{"formula": "ZrNi5 (C15b, F-43m, Z = 4)", "source": "experimental", "cell volume V": "301 Å³, or 12.54 Å³ per atom"}
{"formula": "GaSb (zincblende, F-43m, 8 atoms per cell)", "source": "experimental", "cell volume V": "227.5 Å³, or 28.44 Å³ per atom"}
{"formula": "CeCrGe3 (hexagonal perovskite, P63/mmc, 10 atoms per cell, 5 K, neutron powder diffraction)", "source": "experimental", "cell volume V": "184.3 Å³, or 18.43 Å³ per atom"}
{"formula": "La2Si3O3N4 (P-421m, Z = 2)", "source": "experimental", "cell volume V": "318.1 Å³, or 13.25 Å³ per atom"}
{"formula": "CsFeBr4 (Pnma, Z = 4, 299 K, diffraction)", "source": "experimental", "cell volume V": "881.4 Å³, or 36.72 Å³ per atom"}
{"formula": "Na4CuP6H8O22 (P-1, Z = 1, diffraction)", "source": "experimental", "cell volume V": "452.9 Å³, or 11.05 Å³ per atom"}
{"formula": "ZnSiAs2 (chalcopyrite, I-42d, Z = 4, 298 K)", "source": "experimental", "cell volume V": "342.4 Å³, or 21.40 Å³ per atom"}